Calculated properties

Cs<sub>3</sub>Mg<sub>2</sub>Cl<sub>7</sub> [I4/mmm, no. 139], free carriers (electrons); HSE06 + SOC; (S²σ/τ)_max at T = 300 K 2.8 ×10¹⁰ W/(m K² s); (S²σ/τ)_max at T = 600 K 7.1 ×10¹⁰ W/(m K² s); (S²σ/τ)_max at T = 900 K 11 ×10¹⁰ W/(m K² s)
W<sub>8</sub>Hg [I4/mmm, no. 139]; HSE; calculated band-gap energy 0.0 eV
Rb2BaNpSe4 [P2/m]; r2SCAN+rVV10; avg. Bader charge (Rb) 0.79 e; avg. Bader charge (Ba) 1.41 e; avg. Bader charge (Np) 1.94 e; avg. Bader charge (Se) -1.23 e
Rb<sub>2</sub>CaVF<sub>6</sub> [Fm-3m, no. 225]; r2SCAN+U; density-of-states mass of conduction electrons 0.50 m_0; N<sub>c</sub> at 300 K 8.8e+18 cm^-3; energy separation to the next conduction band of the same spin 1.21 eV; m*<sub>DOS</sub>,h 24 m_0; effective density of states for holes at T = 300 K 3e+21 cm^-3; energy separation to the next valence band of the same spin 0.00 eV
AgSnF<sub>6</sub> [P-1, no. 2]; r²SCAN (remark: without scattering by spins); lattice thermal conductivity κ<sub>a</sub> at 300 K from r2SCAN BTE calculations 2.87 W/m-K; lattice thermal conductivity along the b axis at 300 K (BTE, r2SCAN) 2.10 W/m-K; κ<sub>L</sub> along c at 300 K (r2SCAN-BTE) 3.44 W/m-K; isotope-pure κ<sub>ph</sub> at T = 300 K, averaged over directions (BTE, r2SCAN) 2.64 W/m-K; lattice thermal conductivity along the most conductive direction at 300 K (BTE, r2SCAN) 3.51 W/m-K
Mg<sub>3</sub>Ga<sub>2</sub>P<sub>4</sub> [P-42m, no. 111]; r²SCAN; volume 21 Å³ per atom
Heusler MnPd<sub>2</sub>Sn; optB86b-vdW; density of states N(E) averaged over approximately E<sub>F</sub> ± 0.2 eV 0.486 states/eV per atom; mean Fermi velocity ⟨v<sub>F</sub>⟩ 6.146 10⁵ m/s; DOS spin polarization near E<sub>F</sub> -21.48 %; maximum site-projected spin moment 3.825 μB; vs measured: ordered moment 4.23 μB (for Mn, magnetic and neutron diffraction study)
karrooite (MgTi2O5) [Cmcm], O vacancy, site 8f at 0 0.05 0.11; r2SCAN with HSE06 band edges (remark: further charges may be stable); emission linewidth at 300 K for hole capture by the +1 charge state 0.71 eV
Ho<sub>5</sub>NiSb<sub>2</sub> [Pnma, no. 62]; r2SCAN+rVV10; mean Bader atomic volume of holmium 19.8 Å3; mean Bader atomic volume of nickel 29.0 Å3; mean Bader atomic volume of antimony 37.9 Å3
BaIr<sub>6</sub>In<sub>12</sub> [R-3m, no. 166]; r²SCAN; unscreened Drude ħω_p 3.29 eV; lowest principal unscreened plasma frequency 3.05 eV; lowest plasmon energy 12.79 eV; plasmonic figure of merit −ε′/ε″ at 633 nm 0.02; total solar absorptance of an opaque surface 44 %; luminous transmittance of a 10 nm thick film 27 %
delafossite CuInO2 [R-3m], +3.6% shear strain between [11-20] and [1-100]; HSE; calculated band-gap energy 1.7 eV
Ta<sub>2</sub>NbGe<sub>6</sub> [C222, no. 21]; r²SCAN; first-neighbor distance r(Ge–Ge) 2.65 Å; distance between the nearest tantalum and germanium atoms 2.67 Å; distance between the nearest niobium and germanium atoms 2.68 Å
Co<sub>2</sub>FePdSe<sub>6</sub> [R3, no. 146]; r²SCAN; Co 3d projected DOS at the Fermi level (states/eV per Co atom) 0.61; Fe 3d projected DOS at the Fermi level (states/eV per Fe atom) 1.48; Pd 4d projected DOS at the Fermi level (states/eV per Pd atom) 0.25; Se 4p projected DOS at the Fermi level (states/eV per Se atom) 0.38
Hg3Bi4Sb2 [C2/m]; r2SCAN+rVV10; formation enthalpy 0.1 eV/atom
bilayer ZrSe<sub>2</sub>; r2SCAN+rVV10 (remark: this method failed a lab check: work of separation); reversible work of separation per unit interface area 0.289 J/m2
Cs<sub>2</sub>Mn<sub>3</sub>Cl<sub>8</sub> [C2/m, no. 12]; r2SCAN+U+rVV10; electric field gradient V<sub>zz</sub> at Cs -12.1 ×10²¹ V/m²; EFG asymmetry parameter η at the Cs site 0.29; absolute value of the nuclear quadrupole coupling constant of cesium 1.00 MHz; frequency of the uppermost Cs NQR line 0.213 MHz
LaNi<sub>3</sub>Si [P4mm, no. 99], same cell size and shape as LaPd<sub>3</sub>Si; r²SCAN; average nearest-neighbor distance ⟨d<sub>NN</sub>⟩ 2.569 Å; mean distance between the Ni site and its first-shell neighbors 2.415 Å
delta1-molybdenum mononitride, shear strain of +3.6% between the [11-20] and [0001] directions; PET-OMat-S (machine-learned potential); lowest zone-centre optic mode frequency (negative when imaginary) 328.9 cm-1
Mo9Si [P2/m]; r²SCAN; net magnetization 0.0 μB/atom
Cs<sub>2</sub>NaAgF<sub>6</sub> [Fm-3m, no. 225]; r²SCAN; first moment of the normalized cesium partial phonon density of states 73 cm-1; first moment of the normalized sodium partial phonon density of states 180 cm-1; first moment of the normalized silver partial phonon density of states 191 cm-1; first moment of the normalized fluorine partial phonon density of states 233 cm-1
Mg<sub>2</sub>TeS [R3m, no. 160]; r2SCAN + SOC; electrical conductivity per relaxation time σ/τ of the undoped material at 900 K 4.9e-05 ×10¹⁸ per Ω m s
TaWCo<sub>4</sub>B<sub>2</sub> [P2<sub>1</sub>/m, no. 11]; r²SCAN; largest local moment 1.20 μB; μ<sub>0M</sub> 0.00 T; magnitude of the spin polarization at the Fermi level 0.00 %; energy advantage of parallel spin alignment over the best alternative arrangement -26 meV per magnetic atom
V<sub>2</sub>GeN [P6<sub>3</sub>/mmc, no. 194]; r²SCAN; maximum spin moment within an atomic sphere 1.00 μB
Bi<sub>6</sub>IrO<sub>12</sub> [R-3, no. 148]; r²SCAN; energy above the ground-state hull 17 meV atom⁻¹; E<sub>coh</sub> per atom 4.07 eV/atom; crystal density 9.44 g/cm3; formation energy E<sub>f</sub> calculated with spin–orbit coupling (SOC) -1.036 eV/atom
SrP<sub>2</sub> [P2<sub>1</sub>/c, no. 14]; r²SCAN; square root of the per-axis mean-square displacement (MSD) of Sr at 298 K 0.113 Å; square root of the per-axis mean-square displacement (MSD) of P at 298 K 0.108 Å
Zr<sub>4</sub>Ti<sub>4</sub>SiGe<sub>3</sub> [I4mm, no. 107]; GGA-PBEsol; density of states N(E) averaged over approximately E<sub>F</sub> ± 0.4 eV 0.823 states/eV per atom
TaNb<sub>5</sub>AsP<sub>5</sub> [Imm2, no. 44]; MACE-MPA-0 (machine-learned potential); volume 16 Å³ per atom
Sr<sub>4</sub>Ta<sub>3</sub>VO<sub>12</sub> [Im-3m, no. 229]; r²SCAN; magnon bandwidth 171 meV
rutile magnesium fluoride [P4<sub>2</sub>/mnm, no. 136], S<sub>F</sub> defect; r2SCAN with HSE06 band edges (remark: further charges may be stable); emission linewidth at 300 K for hole capture by the -1 charge state 0.86 eV
MoWRh<sub>6</sub> [P-6m2, no. 187]; TM; density of states N(E) averaged over approximately E<sub>F</sub> ± 0.4 eV 0.767 states/eV per atom; enthalpy of mixing ΔH<sub>mix</sub> from the P63/mmc end members WRh<sub>3</sub> and MoRh<sub>3</sub> -0.561 meV atom⁻¹
RuPtNi<sub>2</sub> [P4/mmm, no. 123]; mBEEF; calculated band-gap energy 0.0 eV
chalcopyrite CdGeAs2 [I-42d]; r2SCAN + SOC; hole-band spin splitting 4 meV; valence-band linear Rashba/Dresselhaus spin-splitting coefficient 0.33 eV Å; conduction band spin-splitting energy 0.00 meV; linear spin-splitting coefficient of the conduction band 0.08 eV Å